First-principles data

compound & space group & case & functional & remark & result & experiment \\
\hline
Ag1 Cl6 K1 Sn2 & P1, #1 & - & r2SCAN+rVV10 shifted to the HSE06 gap & - & refractive index at long wavelengths 1.98; electronic permittivity 3.93; refractive index at 589 nm 2.06; birefringence at long wavelengths 0.075; birefringence at 589 nm 0.093; Abbe number 18 & - \\
C$_{2}$H$_{10}$N$_{12}$O & P$\bar{1}$, #2 & - & r2SCAN+rVV10 & - & distance to the next valence band 0.00 eV & - \\
Pd5Cu2Ag & I4/mmm & - & r²SCAN & - & mean Bader charge (Pd) -0.14 e; mean Bader charge (Cu) 0.30 e; mean Bader charge (Ag) 0.10 e & - \\
Cu1 Mg1 Si2 Sr1 & I$\bar{4}$m2, #119 & - & r²SCAN & - & electrons per atom (filled shells, Cu 3d) 9.8; band centre from the Fermi level (filled shells, Cu 3d) -3.04 eV; electrons per atom (filled shells, Si 3p) 3.8; band centre from the Fermi level (filled shells, Si 3p) -2.58 eV & - \\
amorphous Ti$_{0.45}$Ge$_{0.32}$Nb$_{0.23}$O$_{2.12}$ & - & - & r2SCAN+rVV10 & a learned potential made the glass & density 4.150 g/cm³; Young's modulus 86.086 GPa; mean coordination of the cations 5.078; mean bond length 1.887 Å; formation energy -2.677 eV/atom & - \\
hcp Dy & P6$_{3}$/mmc, #194 & - & LAK & 4f moments left out & net magnetic moment 0.7 μB per atom & saturation moment per atom 10.2 μB (0 K) \\
SrSiO3 & P-1 & - & Boltzmann equation in r2SCAN & - & share of the lattice thermal conductivity that is tunnelling between modes at 300 K by the Boltzmann equation in r2SCAN 12.87 %; ratio of the lattice thermal conductivity in r2SCAN at 300 K in the best direction to that in the worst 1.71; lattice thermal conductivity in r2SCAN at 300 K in the worst direction 1.84 W/(m K); mean width of the phonons, as a share of their frequency, in r2SCAN at 300 K 2.2 %; mean lattice thermal conductivity at 300 K by the Boltzmann equation in r2SCAN 2.43 W/(m K) & - \\
CsCuSbSe3 & P21/m & - & r2SCAN+rVV10 & - & states at the Fermi level per eV per atom of its element (Cu 3d) 0.48; states at the Fermi level per eV per atom of its element (Sb 5s) 0.47; states at the Fermi level per eV per atom of its element (Sb 5p) 0.036; states at the Fermi level per eV per atom of its element (Se 4p) 0.76 & - \\
C$_{15}$H$_{9}$F$_{5}$N$_{2}$O$_{2}$ & P$\bar{1}$, #2 & - & r2SCAN+rVV10 & - & volume 10 Å³ per atom & - \\
(Bi$_{x}$Sb$_{1-x}$)$_{2}$Te$_{3}$ (x = 0.9) & R$\bar{3}$m, #166 & chemically disordered alloy & r2SCAN+rVV10 & - & mixing energy 0.5 meV/atom; interaction parameter 0.013 eV per shared site; density 7.48 g/cm³; volume above Vegard's law -0.1 % & - \\
ordered HfIn$_{0.5}$Ga$_{0.5}$ & Amm2, #38 & - & r²SCAN & - & volume 20 Å³ per atom & - \\
La1 Zn1 & Pnma, #62 & - & r²SCAN & - & unscreened plasma energy of free electrons 2.66 eV; least unscreened plasma energy over polarisations 2.42 eV; lowest plasmon 11.80 eV; plasmonic quality −ε1/ε2 at 633 nm 0.48; sunlight absorbed by an opaque piece 35 %; daylight through a 10 nm film 23 % & - \\
LiO & P-6m2 & - & DD-RSH-CAM & - & calculated widest gap near the Fermi level 7.047 eV; calculated gap between filled and empty levels 7.047 eV & LiO (P63/mmc): optical gap 3.0 eV (powder, 295 K, UV/Vis diffuse reflectance) \\
InGaAs2O8 & P-1 & - & optB86b-vdW & doubtful: it includes the strain energy of another functional's geometry & formation energy -1.5 eV per atom & - \\
Cd3 Mg1 S2 Se2 & R3m, #160 & - & r²SCAN & - & mean electron effective mass 0.15 electron masses & - \\
cubic BaZrO$_{3}$(110)/cubic TiCoSb(110) heterointerface & - & - & r2SCAN+rVV10 with HSE06 band edges & - & valence offset (film less substrate) -3.39 eV; conduction offset (film less substrate) -0.108 eV & - \\